Laboratory data

Researchers measured Cs2LiDyCl6 (elpasolite (cubic K2NaAlF6 type), Fm-3m, Z = 4, powder X-ray diffraction) and found that its unit cell volume is 1153 Å³, or 28.83 Å³ per atom. When Fe2Ge3 (P-4c2, 20 atoms per cell, single crystal, 298 K, single-crystal X-ray diffraction) is measured, the unit cell volume is 280.7 Å³, or 14.04 Å³ per atom.